DFT results

Within r²SCAN+rVV10, C6H10Cl2N2O (P-1, No. 2) is found to have a volume of 10 Å³ per atom. In experiments on it, the volume is 10.05 Å³/atom (190 K, diffraction).

AlAg2BSe4 (I-4, No. 82) was studied in r²SCAN, where its volume equals 22 Å³ per atom.

Within HSE06+D3, CO2 (Pbcn, No. 60) (at 2 GPa) is found to have a volume of 13 Å³ per atom. When CO2 (Pa-3) at ambient pressure is measured, the volume is 14.82 Å³/atom (150 K, diffraction).

FrZnCmSe3 (Cmcm, No. 63) was studied in r²SCAN+rVV10, where its volume equals 31 Å³ per atom.

KRb3Li4Te4 (I4mm) was studied in HSE06, where its volume equals 32 Å³ per atom.

Nd2FeCrO6 (P4/mmm) was studied in GGA-PBEsol, where its volume equals 11 Å³ per atom.

SnAgSr (P-6m2, No. 187) was studied in HSE06, where its volume equals 28 Å³ per atom.

HfZr3Mo2Si4 (Amm2) (+1% biaxial strain in the (001) plane) was studied in r²SCAN, where its volume equals 17 Å³ per atom.

Within r²SCAN, Sc3Ru4Ga (P4/mmm) is found to have a volume of 16 Å³ per atom.

CsPo (Pbam) (+2% biaxial strain in the (001) plane) was studied in GGA-PBEsol, where its volume equals 46 Å³ per atom.

PtNi4Pd4 (I4/mmm, No. 139) was studied in GGA-PBEsol, where its volume equals 13 Å³ per atom.

Within r²SCAN+U, Na3PuO6H2 (Fdd2, No. 43) is found to have a volume of 13 Å³ per atom.

Within r²SCAN, NiCoBaP2 (I-4m2, No. 119) is found to have a volume of 18 Å³ per atom.

Zn2Y (Imma, No. 74) was studied in SevenNet-0 (machine-learned potential), where its volume equals 20 Å³ per atom.

Within PET-OMat-S (machine-learned potential), Pt7Ge (Fm-3m, No. 225) (+1% uniaxial strain along [110]) is found to have a volume of 16 Å³ per atom.

Within r²SCAN+rVV10, HfS2 (R-3m, No. 166) is found to have a volume of 23 Å³ per atom.